Calculated properties

AgCo4Ti5 (No. 123) | SevenNet-0 (machine-learned potential) | elastic stiffness coefficient c44 35.01 GPa | Voigt-Reuss-Hill Poisson ratio ν_VRH 0.421 | longitudinal sound velocity vl (polycrystalline) 5.089 km s⁻¹ | S-wave velocity of the polycrystalline material 1.884 km s⁻¹ | Debye temperature from elastic wave velocities 263.7 K
TlMgO6I (No. 149) | SevenNet-0 (machine-learned potential) | elastic stiffness coefficient c44 36.09 GPa | Voigt-Reuss-Hill Poisson ratio ν_VRH 0.311 | longitudinal sound velocity vl (polycrystalline) 4.814 km s⁻¹ | S-wave velocity of the polycrystalline material 2.523 km s⁻¹ | Debye temperature from elastic wave velocities 360.6 K
Mo3V2 (No. 166) | MACE-MPA-0 (machine-learned potential) | elastic stiffness coefficient c44 122.2 GPa | Voigt-Reuss-Hill Poisson ratio ν_VRH 0.349 | longitudinal sound velocity vl (polycrystalline) 6.812 km s⁻¹ | S-wave velocity of the polycrystalline material 3.277 km s⁻¹ | Debye temperature from elastic wave velocities 446.4 K
Zn5OTe4 (No. 82) | SevenNet-0 (machine-learned potential) | elastic stiffness coefficient c44 22.14 GPa | Voigt-Reuss-Hill Poisson ratio ν_VRH 0.369 | longitudinal sound velocity vl (polycrystalline) 3.725 km s⁻¹ | S-wave velocity of the polycrystalline material 1.697 km s⁻¹ | Debye temperature from elastic wave velocities 193.4 K
CdCs2F4 (No. 139) | PBEsol | elastic stiffness coefficient c44 9.20 GPa | Voigt-Reuss-Hill Poisson ratio ν_VRH 0.329 | longitudinal sound velocity vl (polycrystalline) 3.295 km s⁻¹ | S-wave velocity of the polycrystalline material 1.662 km s⁻¹ | Debye temperature from elastic wave velocities 201.7 K
LaPtZn (P-6m2) | PET-OMAD-S (machine-learned potential) (remark: doubtful: it relaxed to a cell whose proportions differ from the given one's by over 8%) | elastic stiffness coefficient c44 15.37 GPa | Voigt-Reuss-Hill Poisson ratio ν_VRH 0.447
CdRb3H5 (No. 140) | MACE-MPA-0 (machine-learned potential) | elastic stiffness coefficient c44 12.95 GPa | Voigt-Reuss-Hill Poisson ratio ν_VRH 0.265 | longitudinal sound velocity vl (polycrystalline) 3.354 km s⁻¹ | S-wave velocity of the polycrystalline material 1.895 km s⁻¹ | Debye temperature from elastic wave velocities 224.6 K
Cr2AlC (R3m) | MACE-MPA-0 (machine-learned potential) | elastic stiffness coefficient c44 97.26 GPa | Voigt-Reuss-Hill Poisson ratio ν_VRH 0.258 | longitudinal sound velocity vl (polycrystalline) 7.566 km s⁻¹ | S-wave velocity of the polycrystalline material 4.323 km s⁻¹ | Debye temperature from elastic wave velocities 641.7 K; vs experimental value: Cr2AlC (211 MAX phase, P63/mmc): longitudinal speed of sound 7550 m/s, or 7.55 km/s, Debye temperature 648 K (calorimetric); Cr2AlC (P63/mmc): Poisson's ratio 0.2, transverse speed of sound 4.45 km/s (polycrystal, ultrasonic speeds of sound)
Hg2Au2Ba3As4 (No. 164) | MACE-MPA-0 (machine-learned potential) | elastic stiffness coefficient c44 19.79 GPa | Voigt-Reuss-Hill Poisson ratio ν_VRH 0.271 | longitudinal sound velocity vl (polycrystalline) 3.204 km s⁻¹ | S-wave velocity of the polycrystalline material 1.797 km s⁻¹ | Debye temperature from elastic wave velocities 195.4 K
Fe2Ni3Co (No. 156) | MACE-MPA-0 (machine-learned potential) | elastic stiffness coefficient c44 65.83 GPa | Voigt-Reuss-Hill Poisson ratio ν_VRH 0.314 | longitudinal sound velocity vl (polycrystalline) 5.748 km s⁻¹ | S-wave velocity of the polycrystalline material 2.993 km s⁻¹ | Debye temperature from elastic wave velocities 443.2 K
PdCo2Fe (No. 99) | PET-OMat-S (machine-learned potential) | elastic stiffness coefficient c44 95.07 GPa | Voigt-Reuss-Hill Poisson ratio ν_VRH 0.317 | longitudinal sound velocity vl (polycrystalline) 5.235 km s⁻¹ | S-wave velocity of the polycrystalline material 2.710 km s⁻¹ | Debye temperature from elastic wave velocities 391.0 K
Al2ZnW (No. 119) | PET-OMat-S (machine-learned potential) | elastic stiffness coefficient c44 103.2 GPa | Voigt-Reuss-Hill Poisson ratio ν_VRH 0.209 | longitudinal sound velocity vl (polycrystalline) 5.756 km s⁻¹ | S-wave velocity of the polycrystalline material 3.493 km s⁻¹ | Debye temperature from elastic wave velocities 467.3 K